Simulation summary

C6H6ClCuNO3 (P-1) by r2SCAN+rVV10 → minimum N–Cu interatomic distance 2.00 angstrom, minimum H–Cl interatomic distance 2.17 angstrom, minimum Cu–Cl interatomic distance 2.33 angstrom
AgRh2Hf (P4/mmm) by r2SCAN → PDOS(EF) of hafnium 5d orbitals per eV per atom of Hf 0.32, PDOS(EF) of rhodium 4d orbitals per eV per atom of Rh 1.22, PDOS(EF) of silver 4d orbitals per eV per atom of Ag 0.26
Sc3BiS6 (P2_1/m) by GW (G0W0 from r2SCAN) → theoretical band gap Eg 2.76 eV
AlInMgSe4 (I-4) by r2SCAN+rVV10 and r2SCAN (remark: signs depend on the cell's orientation) → e14 0.22 C/m2, e15 0.01 C/m2, e31 0.02 C/m2, e36 0.23 C/m2
Ca3(PO4)2 (R-3m), (10-11) surface, ending in half a plane of Ca over Ca and O by r2SCAN → filled surface-state position with respect to the VB maximum 0.34 eV, azimuthally averaged tensile surface stress 0.4 N/m
ZnCN2 (I-42d), P_{N} center, μi fixed by the host's decomposition phases by r2SCAN with HSE06 band edges (remark: further charges may be stable) → formation energy ΔEf with the Fermi level at the center of the bandgap 3.80 eV
Cu2AgPS4 (Pmn2_1) by r2SCAN → cell volume per atom 18.5 A^3/atom
TaCa3N3 (Cmcm) by PBEsol → transverse sound velocity vt of the polycrystalline aggregate 3.114 km/s, Debye temperature from elastic wave velocities 403.6 K
TaMnSe4 (P2/m) by r2SCAN+rVV10 → average QTAIM atomic volume of Mn 10.7 Å³, average QTAIM atomic volume of Ta 13.2 Å³, average QTAIM atomic volume of Se 27.9 Å³
Ag3Te (P6_3/mmc) by r2SCAN+SOC (remark: doubtful: it includes the strain energy of another functional's geometry) → ΔHf 0.02 eV/atom
Al5IrY (P4/mmm) by r2SCAN → interband ε2 at 0.5 eV 29, interband ε2 at 0.75 eV 26, interband ε2 at 1 eV 21, interband ε2 at 1.25 eV 22, interband ε2 at 1.5 eV 22, interband ε2 at 2 eV 18
InTlAg2I4 (P2/m) by PBEsol → theoretical lowest direct band-gap energy E_dir 1.454 eV
SnAg2Se3 (Cc), N_{i} center by r2SCAN+rVV10, against HSE06's band edges → donor CTL below the CB minimum 0.31 eV, energy of the defect's acceptor level (E_VBM = 0) 0.40 eV, depth of the deepest CTL from the closest band edge 0.31 eV
SrCaIrSi (R3m) by r2SCAN+rVV10 → Bader partial charge averaged over Sr sites 1.07 e, Bader partial charge averaged over Ca sites 0.88 e, Bader partial charge averaged over Ir sites -2.45 e, Bader partial charge averaged over Si sites 0.49 e
CeCaLi2Br8 (P-1) by r2SCAN+rVV10 → average QTAIM atomic volume of Li 3.9 Å³, average QTAIM atomic volume of Ca 13.9 Å³, average QTAIM atomic volume of Ce 18.8 Å³, average QTAIM atomic volume of Br 41.0 Å³
Ta3BiO9 (P2_1/m), p-type carriers by r2SCAN+SOC → Seebeck coefficient at 900 K and a carrier concentration of 1e+18 cm⁻³ 766 μV K⁻¹, Seebeck coefficient at 900 K and a carrier concentration of 1e+19 cm⁻³ 567 μV K⁻¹, Seebeck coefficient at 900 K and a carrier concentration of 1e+20 cm⁻³ 369 μV K⁻¹, Seebeck coefficient at 900 K and a carrier concentration of 1e+21 cm⁻³ 172 μV K⁻¹
Cd2Cs2SSe2 (C2/m), (100) in-plane biaxial strain of -2% by RS-DDH → theoretical lowest direct band-gap energy E_dir 2.893 eV
W4V5Nb (P4/mmm), (1 1 0) face, film thickness 6.5 Å by PBEsol → γ_surf 3.10 J/m²
PdNi2InSb (P3m1), at 2.5 GPa by r2SCAN → lowest optical phonon frequency at Γ (imaginary shown as negative) 89.57 cm⁻¹
Nb2HfP (Cmcm) by r2SCAN → distance from Hf to its farthest first-shell neighbor 3.505 angstrom
ScBiO3 (R3c), at a temperature of 300 K by r2SCAN → κph ∥ a 3.2 W/(m·K), b-direction phonon thermal conductivity kph 3.2 W/(m·K), lattice thermal conductivity along the c axis 3.4 W/(m·K)
fluorite-type MgF2 (Fm-3m) by HSE06 → theoretical band gap Eg 8.70 eV; vs observed: MgF2 (P42/mnm): band gap 12.4 eV (reflectance)
Cu(001) on PbF2(111) (fluorite structure) by r2SCAN+rVV10 (remark: this method failed a lab check: a work of adhesion's change between two substrates) → work of interfacial separation per unit area 0.70 J/m², work of adhesion (limited to the metal's work of cohesion) 0.70 J/m², equilibrium contact angle 131 degrees
CuAg2GeS4 (Pmn2_1) by r2SCAN → Bader partial charge averaged over Ag sites 0.47 e, Bader partial charge averaged over Cu sites 0.63 e, Bader partial charge averaged over Ge sites 1.38 e, Bader partial charge averaged over S sites -0.74 e
Al2InAg3Se6 (I-4), CB electrons by r2SCAN+SOC → Seebeck coefficient at 900 K and a carrier concentration of 1e+18 cm⁻³ -399 μV K⁻¹, Seebeck coefficient at 900 K and a carrier concentration of 1e+19 cm⁻³ -211 μV K⁻¹, Seebeck coefficient at 900 K and a carrier concentration of 1e+20 cm⁻³ -67 μV K⁻¹
Mg3KCs4F12 (Im-3m) by r2SCAN → EFG asymmetry parameter η at the Mg site 0.00, absolute value of the nuclear quadrupole coupling constant of magnesium 19.0 MHz, highest ν_NQR(Mg) 5.70 MHz
Ca6Ge2O (Fm-3m) by r2SCAN (remark: has imaginary modes) → largest imaginary phonon frequency -71 cm⁻¹, phonon cut-off frequency ν_max 382 cm⁻¹, frequency of the uppermost LO branch as q → 0 382 cm⁻¹
Zn4RhCa (F-43m) by r2SCAN → Fermi-level density of states 0.61 per eV per atom
NH4MnPO4·H2O (Pmn2_1) by r2SCAN+U+rVV10 → crystallographic density Dx 2.55 g/cm^3; vs observed: density 2.49 g/cm³ (orthorhombic)
SnZrSe3 (R-3) by HSE06 → theoretical smallest direct gap 1.14 eV; vs observed: SnZrSe3 (orthorhombic needle-like phase, Pnma): band gap 1.0 eV (single crystal, 300 K, spectroscopic ellipsometry)
Ga2Ag2Se3S (C2) by r2SCAN → theoretical band gap Eg 1.07 eV
Y2Co3Ge4 (Cmce) by r2SCAN → cell volume per atom 15.9 A^3/atom